Computed values

DFT-PBEsol gives Fe2MoMn (space group Immm) a v_L (polycrystal) of 6.447 km s⁻¹, a S-wave velocity of the polycrystalline material of 3.223 km s⁻¹ and an elastic-constant Debye temperature T_D of 471.1 K.

DFT-HSE06 predicts that AcTeBr (space group Pnma) has a theoretical E_g^dir of 1.73 eV, a theoretical electronic band gap E_g with SOC included of 1.46 eV and a theoretical direct gap E_g,dir with spin-orbit coupling included of 1.46 eV.

r²SCAN, against HSE06's band edges gives hydrogen in an interstitial position in chalcopyrite BeSiAs2 (space group I-42d) a donor ionisation energy (E_C − E_D) of 0.81 eV, an acceptor energy level E_A measured from the top of the valence band of 0.85 eV, a distance of the deepest charge transition level from the closer band edge of 0.81 eV and a ΔE_form(H_i, q = +1) at the VBM of 1.34 eV.

DFT-PBEsol predicts that CdHfSb (space group P4/nmm) (remark: without LO-TO splitting) has a highest phonon wavenumber at q = 0 (without LO–TO splitting) of 174 cm-1.

a learned potential, harmonic, on a structure that the potential relaxed and DFT didn't gives Na6Cu3P4O16 (space group I-43d) a lowest Γ-point optical phonon frequency from a machine-learned potential (negative if imaginary) of 62 cm-1, a ML-potential frequency of the top Gamma-point phonon excluding the LO shift of 1158 cm-1, a lowest phonon frequency at cell-doubling wavevectors from a machine-learning potential (negative if imaginary) of 51 cm-1, a MLIP minimum phonon frequency ω_min (negative if imaginary, otherwise 0) of 0 cm-1, an upper limit of the phonon spectrum predicted by an ML potential of 1160 cm-1 and an average vibrational frequency calculated with a machine-learned force field of 434 cm-1.

PET-OMAD-S (machine-learned potential) predicts that Ca3Cu2Cd2P4 (space group P-3m1) (on the lattice of Ca3Cu2Zn2P4) has an arithmetic mean of the Voigt and Reuss shear moduli of 51.41 GPa, a modulus of elasticity (Hill average) of 130.3 GPa, an elastic tensor component C11 of 188.9 GPa, an elastic tensor component C12 of 70.74 GPa, an elastic tensor component C13 of 59.34 GPa and an elastic tensor component C33 of 112.8 GPa.

DFT-r2SCAN gives stannite Cu2HgGeS4 (space group I-42m) an average linear thermal expansion coefficient at 300 K of 10.4 ×10⁻⁶ K⁻¹, a mean CLTE, 300 K to 1000 K of 11.3 ×10⁻⁶ K⁻¹, a fully quasi-harmonic thermal expansion coefficient at 300 K of 11.0 ×10⁻⁶ K⁻¹, a mean Gruneisen coefficient γ(300 K) of 1.23, a thermal pressure slope α_V·K_T at 300 K of 2.3 MPa/K and a volumetric expansion from zero-point vibrations relative to the static lattice of 0.59 % of volume.

DFT-r2SCAN gives K4Mo2O6S2·3H2O (space group C2/c) a compression modulus of 23 GPa.

DFT-r2SCAN gives Zr3B2 (space group P4/mbm) an elastic tensor component C33 of 218.3 GPa, an elastic tensor component C44 of 94.49 GPa, a Poisson's ratio from the Hill-averaged bulk and shear moduli of 0.279, a v_L (polycrystal) of 6.239 km s⁻¹, a S-wave velocity of the polycrystalline material of 3.452 km s⁻¹ and an elastic-constant Debye temperature T_D of 462.4 K.

DFT-HSE06 gives Ba4RhSbO8 (space group Cmmm) a theoretical E_g^dir of 2.15 eV, a theoretical electronic band gap E_g with SOC included of 1.84 eV and a theoretical direct gap E_g,dir with spin-orbit coupling included of 2.11 eV.

HSE06 + spin-orbit coupling predicts that Tl2ZrS3 (space group P21/m) has a relaxation-time-normalized electrical conductivity of the undoped crystal at 900 K of 0.0026 ×10¹⁸ per Ω m s.

DFT-r2SCAN predicts that Nd2V3O10 (space group I4/mmm) has an E_form of -2.97 eV/atom.

DFT-r2SCAN predicts that V5Ge2B (space group I4/mcm) has a B 2p PDOS per atom integrated over occupied states of 2.6 and a DOS-weighted average of E − E_F over occupied B 2p states of -3.67 eV.

N12 gives Mg2Y3Sc (space group P4/mmm) a D(E) averaged from about 0.4 eV below to about 0.4 eV above E_F of 1.401 states/eV per atom.

DFT-HSE06 gives the (110) surface of Cs2KCoF6 (space group Immm) (ending in half a plane of Cs over F, from the bulk band edges) a surface electron affinity of 2.60 eV.

DFT-r2SCAN predicts that CsLi2F3 (space group I4/mmm) has a mean atomic volume of 13.4 Å³/atom.

DFT-r2SCAN predicts that La2LuRhO6 (space group P21/c) has an EFG V_zz (La) of -12.3 ×10²¹ V/m², a η_Q(La) of 0.20, an absolute value of the nuclear quadrupole coupling constant of lanthanum of 61.1 MHz, a highest nuclear quadrupole resonance frequency of lanthanum of 13.1 MHz, an EFG V_zz (Lu) of 2.10 ×10²¹ V/m² and a η_Q(Lu) of 0.75.

DFT-r2SCAN gives La3Pd2Pt7 (space group R-3m) a volume-normalized absorption cross section of a small nanosphere in water (400–700 nm) of 14 μm²/μm³ and a volume-normalized absorption cross section of a small nanosphere in water (700–1350 nm) of 4.3 μm²/μm³.

DFT-HSE06 predicts that Dy2(SO3)2(SO4)·2H2O (space group C2/c) has an ion-clamped dielectric constant of 2.71, a refractive index (RI) of 1.65, a birefringence magnitude of 0.082, a sub-bandgap reflectance of 0.060 and an α_el of 21.2 Å³ per formula unit.

PET-MAD-S 1.6 (machine-learned potential) predicts that Ti2InN (space group P63/mmc) (+0.8% (10-10) biaxial strain) has a mean atomic volume of 14.6 Å³/atom.

DFT-r2SCAN gives Ti5Mn4Ru (space group P4/mmm) a plasma frequency of 4.31 eV, a √⟨v_F²⟩ of 3.61 ×10⁵ m/s, a resistivity–mean free path product (ρλ) of 10.5 ×10⁻¹⁶ Ω m², a minimum unscreened plasma frequency of 3.19 eV, a maximum plasma frequency of 4.77 eV and an electrical resistivity times electron mean free path (ρ·λ) for transport along the best axis of 8.30 ×10⁻¹⁶ Ω m².

DFT-r2SCAN gives Ca3GaAsO3 (space group P63/mmc) a frequency of the lowest Γ-point optical mode (negative values denote imaginary frequencies) of -213.8 cm-1.

DFT-r2SCAN predicts that RbK3Si8 (space group P6/mmm) has a minimum ħω_p over polarizations of 1.48 eV, a median-to-maximum ratio of the plasma frequencies along the three principal axes of 1, a solar absorptance α_s (flat surface) of 55 %, a daylight transmittance at a film thickness of 10 nm of 92 %, a −ε_1/ε_2 at 633 nm of 0.00 and a reflectance at 633 nm of 9 %.

DFT-r2SCAN predicts that Y2Co17C (space group C2/m) has a magnetization of 1.36 T and a DOS spin polarization at E_F of -57 %.

r²SCAN+rVV10 predicts that cubic GeTe (100) covered by cubic PbS (100) has a work of separation of 0.59 J/m^2 and a shortest interfacial contact distance of 2.71 Å.

AM05 predicts that ilmenite-type MgGeO3 (space group R-3) (-1% uniaxial strain along [0001]) has a mean atomic volume of 9.7 Å³/atom. Measurements on unstrained MgGeO3 (R-3) find a volume of 9.67 Å³/atom (diffraction).

PBEsol+DMFT at 600 K with a fixed double counting, paramagnetic predicts that Ru2FeSi (space group Fm-3m) has a theoretical paramagnetic-phase band gap from dynamical mean-field theory of 0.0 eV, a largest equal-time local moment ⟨m_z²⟩^(1/2) from dynamical mean-field theory (DMFT) of 2.88 μ_B and a largest PM-state long-lived site magnetic moment along one axis calculated with DMFT of 2.68 μ_B.

DFT-r2SCAN predicts that a random substitutional alloy of Sc5Si2.25Ga0.75 (space group P63/mcm) has an E_form of -0.76 eV/atom.

r²SCAN with HSE06 band edges predicts that carbon replacing arsenic in CaZn2As2 (space group P-3m1) has a (0/−) level relative to the valence band maximum of 0.01 eV and a (0/−) level's depth below the conduction band minimum of 1.27 eV.

DFT-r2SCAN predicts that LaScAgGa (space group F-43m) has a G-modulus of 21.4 GPa, a Young modulus of 58.2 GPa, a Poisson's ratio ν of 0.36, a ρ of 6.32 g/cm^3, a bulk modulus (K) of 67.8 GPa and a universal anisotropy factor A_U of 0.00.

DFT-r2SCAN gives Ba2InP2 (space group Cmc21) (+0.5% (001) biaxial strain) an E_strain of 0.254 meV per atom and a half-trace of the in-plane stress tensor (compression negative) of 0.293 GPa.

HSE06 + spin-orbit coupling predicts that In0.4375Ga0.5625As0.9375Sb0.0625/Al0.75Ga0.25As0.375Sb0.625 on InP(001) has a ΔE_c (Al0.75Ga0.25As0.375Sb0.625 relative to In0.4375Ga0.5625As0.9375Sb0.0625) of 0.980 eV, a ΔE_v (In0.4375Ga0.5625As0.9375Sb0.0625 relative to Al0.75Ga0.25As0.375Sb0.625) of -0.110 eV, a theoretical energy gap of In0.4375Ga0.5625As0.9375Sb0.0625 of 0.539 eV and a theoretical energy gap of Al0.75Ga0.25As0.375Sb0.625 of 1.41 eV.